DFT results

Compound & Space group & Case & expt. & Functional & Remark & Result \\
\hline
Pd4Cu3As2 & P-3m1 & - & - & r2SCAN meta-GGA & - & states at the Fermi level 0.31 per eV per atom \\
Ca2Mg3Ga2 & C2/m & - & - & r2SCAN meta-GGA & - & resistivity times mean free path along worst axis 36.9 ×10⁻¹⁶ Ω m² \\
SbAsTeSe2 & R3m & - & - & r²SCAN + spin-orbit coupling & The undoped crystal's own electrons and holes change the coefficient by 10 μV/K or more up to 10¹⁹ per cm³ at 600 K and up to 10²⁰ at 900 K, and the second set's often at heavier doping and lower temperature too. Those values hang on the gap, and on giving electrons and holes the same relaxation time. r2SCAN usually makes a gap too narrow. HSE06 gives these bands a gap of 0.32 eV & undoped Seebeck coefficient (a, 300 K) -156 μV/K; undoped Seebeck coefficient (a, 600 K) -65 μV/K; undoped Seebeck coefficient (a, 900 K) -48 μV/K; undoped Seebeck coefficient (c, 300 K) 115 μV/K; undoped Seebeck coefficient (c, 600 K) 199 μV/K; undoped Seebeck coefficient (c, 900 K) 171 μV/K \\
N & C2221 & P = 0.5 GPa & N2 (Pa-3): optical gap 8.5 eV (film, 6 K, VUV absorption) & M06-SX & - & calculated band gap 10.12 eV \\